r2SCAN predicts that Y₅In₃ (Cmmm) has a magnetic moment per atom of 0.00 μB/atom.
r2SCAN shifted to the HSE06 gap predicts that AgZn₂GaSe₄ (I-42m) has a n_∞ of 2.57, an optical permittivity ε_opt of 6.60, a real refractive index (589 nm) of 2.86, a double refraction at long wavelengths of 0.012, a birefringence at a wavelength of 589 nm of 0.025 and a lowest photon energy with direct absorption coefficient α_dir ≥ 1 μm⁻¹ of 1.90 eV.
WC gives TiCrFe₂Ir₂Al₂ (P-4m2) (remark: not the ground state) a DOS within ~0.2 eV of E_F of 0.489 states/eV per atom, a spin polarization ratio near the Fermi energy of 87.73 % and a highest spin moment of any atom of 1.937 μB.
r2SCAN+rVV10 gives SiBr₂ (C2/c) a computed E_g of 2.59 eV.
r2SCAN gives LaNiCuGa2 (P4/nmm) a density of states at the Fermi level of 0.71 per eV per atom.
r2SCAN gives BaZr₃O₄F₆ (Fm-3m) (for T = 300 K) a median phonon mean free path for heat conduction of 27 nm, a thermal-conductivity-weighted median phonon group velocity of 3.0 km/s and a median τ_ph (heat carriers) of 9.3 ps.
r2SCAN+SOC predicts that hole transport in 1T-HfS₂ (remark: The undoped crystal's own electrons and holes change the coefficient by 10 μV/K or more up to 10¹⁸ per cm³ at 900 K, and the second set's often at heavier doping and lower temperature too. Those values hang on the gap, and on giving electrons and holes the same relaxation time. r2SCAN usually makes a gap too narrow. HSE06 gives these bands a gap of 1.84 eV) has a Seebeck coefficient α for a doping density of 1e+18/cm³ at 600 K of 651 uV/K, a Seebeck coefficient α for a doping density of 1e+19/cm³ at 600 K of 452 uV/K, a Seebeck coefficient α for a doping density of 1e+20/cm³ at 600 K of 256 uV/K and a Seebeck coefficient α for a doping density of 1e+21/cm³ at 600 K of 95 uV/K.
r2SCAN+rVV10 shifted to the HSE06 gap predicts that TlHg3Cl7 (C2/m) has a n_∞ of 2.01, an optical permittivity ε_opt of 4.04, a real refractive index (589 nm) of 2.07, a double refraction at long wavelengths of 0.273, a birefringence at a wavelength of 589 nm of 0.303 and an Abbe number of 23.
r2SCAN with HSE06 band edges gives a substitutional manganese impurity at the tin site (Mn_Sn) in Cu₂ZnSnSe₃S (P1) (remark: further charges may be stable) a (-1/-2) charge transition level above the VBM of 0.42 eV and a (-1/-2) charge transition level below the CBM of 0.49 eV.
r2SCAN gives Rb₄PrAc₃O₈ (R-3m) an atomic volume of 20.9 Å3/atom.
PBEsol gives KCP (Cc) a ΔH_f of 0.65 eV/atom.
r2SCAN gives CeCu₂Zn₃ (P6/mmm) a ρλ figure of merit along the worst transport axis of 13.8 ×10⁻¹⁶ Ω m².
r2SCAN predicts that MnGe (P6₃/mmc) has an ε_2 at 0.5 eV excluding the intraband (Drude) term of 24, an ε_2 at 0.75 eV excluding the intraband (Drude) term of 29, an ε_2 at 1 eV excluding the intraband (Drude) term of 23, an ε_2 at 1.25 eV excluding the intraband (Drude) term of 19, an ε_2 at 1.5 eV excluding the intraband (Drude) term of 16 and an ε_2 at 2 eV excluding the intraband (Drude) term of 14.
r2SCAN+rVV10 gives a-S₀.₄₈Te₀.₂₇Ge₀.₂₅ (remark: a learned potential made the glass) a vibrational specific heat (harmonic, T = 500 K) of 0.354 J/(g K) and a vibrational specific heat (harmonic, T = 600 K) of 0.358 J/(g K).
r2SCAN+U gives SrNiP₂O₇ (P2₁/c) a conduction-band effective mass along a of 3.3 m_e.
r2SCAN gives Y₄Ta₂Al₃C₃ (C2/c) a density of states at the Fermi energy including spin-orbit interaction of 0.33 per eV per atom and a binding energy per atom relative to free atoms (SOC included) of 5.95 eV/atom.
rev-vdW-DF2 gives α-TiPt (-1% (001) biaxial strain) a DOS within ~0.2 eV of E_F of 0.951 states/eV per atom and an average band velocity magnitude at E_F of 3.516 10⁵ m/s.
r2SCAN gives rock-salt YN (Fm-3m) (at 600 K) a median phonon mean free path for heat conduction of 14 nm, a thermal-conductivity-weighted median phonon group velocity of 4.1 km/s and a median τ_ph (heat carriers) of 3.1 ps.
LAK predicts that NbMoVCrC₂ (P4mm) has an atomic volume of 11.9 Å3/atom.
Experimentally, Sb2Te2Se (R-3m) has a volume of 30.32 Å³/atom (302 K, diffraction). r2SCAN+D4 predicts that tetradymite-type Sb₂Te₂Se has an atomic volume of 31.3 Å3/atom.
PBEsol+SOC predicts that Ta4CoP (P4/mcc) has a plasma frequency ω_p of 1.5 eV, a ⟨v_F²⟩^(1/2) of 0.19 ×10⁶ m/s, a spin-summed Fermi-level DOS of 0.37 per eV per atom, a dimensionless electron–phonon coupling (EPC) strength λ of 0.28, a transport electron-phonon coupling constant of 0.29 and a median phonon energy weighted by α_tr²F(ω)/ω of 15 meV.
SevenNet-0+D3(BJ) (machine-learned potential) predicts that Pb₂CaMoO₆ (C2/m) (lattice parameters set to Ba₂CaMoO₆ values) has a lowest Γ-point phonon frequency excluding acoustic modes (imaginary reported as negative) of 20.00 cm-1.
r2SCAN predicts that Ti5Mo4Al (P4/mmm) has an atomic volume of 15.9 Å3/atom.
r2SCAN+rVV10 shifted to the HSE06 gap gives CsRb2GaAs2 (Ibam) a computed energy difference ΔE (absorption onset minus band gap) of 0.19 eV, a lowest photon energy with direct absorption coefficient α_dir ≥ 10 μm⁻¹ of 1.92 eV, an α_dir(589 nm) of 13 per μm and a photovoltaic efficiency limit of a 0.5 μm film from direct optical transitions of 26.5 %.